Calculated properties

Compound; Space group; System; experiment; Functional; Remark; Result
Cu2In3Sn; Fmm2; -; -; r2SCAN meta-GGA; -; formation energy 0.01 eV per atom
villiaumite (NaF); -; +1% uniaxial strain along [111]; unstrained NaF (Fm-3m): band gap 11.5 eV; PBE+D3; -; theoretical smallest direct gap 6.400 eV
ZrRhAs; F-43m; -; -; HSE06 hybrid DFT; -; theoretical band gap 1.72 eV
LiFeP; #129; neutral phosphorus vacancy, 24-atom cell; -; DFT-LDA; -; "density of states within about 0.4 eV of the Fermi level 0.571 states/eV per atom; spin polarisation near the Fermi level -29.92 %; net spin moment of the cell 5.091 μB; largest spin moment on one atom 1.263 μB"
Rb2HgNiF6; #225; -; -; r2SCAN meta-GGA; -; "density 5.73 g/cm³; energy above competing phases -6 meV/atom; cohesive energy 3.59 eV/atom"
Pt4Be3; #123; -; -; r2SCAN meta-GGA; -; "density 15.61 g/cm³; energy above competing phases 4 meV/atom; cohesive energy 5.60 eV/atom; states at Fermi level 0.25 per eV per atom"
β-GaAlO3(100) surface; -; 11.8 Å film; -; LAK; -; surface electron affinity 3.43 eV
RaPt; P63/mmc; -; -; PBEsol with the coupling to phonons; -; Sommerfeld coefficient γ 1.03 mJ/(mol K²)
pyrite IrTe2; -; -; IrTe2 (C2): volume 23.77 Å³/atom (100 K, diffraction); r2SCAN meta-GGA; -; volume 22.9 Å³ per atom
face-centered cubic Pd; -; -; shear modulus 43 GPa (polycrystal, coarse-grained, fully dense), Young's modulus 123 GPa (polycrystal, 293 K); DFT (PBE); -; "density of states within about 0.2 eV of the Fermi level 2.238 states/eV per atom; mean Fermi velocity 2.803 10⁵ m/s; shear modulus (Hill average) 43.34 GPa; Young's modulus (Hill average) 119.9 GPa"
ordered Sc0.5Al0.5N; #156; -; -; HSE06 hybrid DFT; -; theoretical band gap 4.58 eV
Th3Si5; #189; -; Th3Si5 (hexagonal, P6/mmm): density 7.91 g/cm³ (theoretical (X-ray) density); r2SCAN+rVV10; -; "density 8.01 g/cm³; cohesive energy 6.08 eV/atom; states at Fermi level 0.564 per eV per atom"
Sc2MnSe4; #141; -; Sc2MnSe4 (Fd-3m): ordered moment 3.57 μB (for Mn, 1.25 K, neutron powder diffraction); RPBE; -; largest spin moment on one atom 4.164 μB
Cs2LiYBi2; #115; -; -; r2SCAN with spin-orbit coupling; -; "spin splitting at the valence edge in r2SCAN 355 meV; spin splitting at the conduction edge in r2SCAN 2 meV; Rashba coefficient of the conduction edge in r2SCAN 0.16 eV Å; share of the conduction edge's spins on one axis in r2SCAN 50 %; overall share of the conduction edge's spins on one axis in r2SCAN 50 %"
TaNbO4I2; #11; -; -; HSE06 hybrid DFT; -; theoretical least direct gap 1.84 eV
YbRh6P4; #187; -; -; r2SCAN meta-GGA; -; volume 14.1 Å³ per atom
GdCo3NiB4; Pmn21; -; -; r2SCAN meta-GGA; -; "density 8.23 g/cm³; energy above competing phases 34 meV/atom; cohesive energy 5.69 eV/atom; states at Fermi level 0.26 per eV per atom"
UCr2B6; #71; -; -; r2SCAN meta-GGA; -; bulk modulus 250 GPa
RbCo4O8; #194; -; -; r2SCAN meta-GGA; the magnetic order is undecided; "largest atomic moment 0.90 μB; magnetisation 0.06 T; size of the spin polarisation at Fermi level 100 %; lead of parallel spins over the best other order -11 meV per magnetic atom"
B2 LiTl; -; -; -; DFT (PBEsol); -; resistivity at 300 K of a square wire 8 nm wide 16.3 μΩ cm
CsPtTlP2; #63; -; -; r2SCAN+rVV10; -; "density 7.07 g/cm³; energy above competing phases 158 meV/atom; cohesive energy 3.70 eV/atom"
hexagonal close-packed Re; -; at 2.5 GPa; -; DFT (PBEsol); doubtful; mean Fermi velocity 5.210 10⁵ m/s
MgAg2Cd; Fm-3m; -; -; r2SCAN meta-GGA; -; "density of states within about 0.2 eV of the Fermi level 0.249 states/eV per atom; mean Fermi velocity 14.38 10⁵ m/s"
LiAlTe3; #9; -; -; HSE06 hybrid DFT; -; theoretical least direct gap 1.76 eV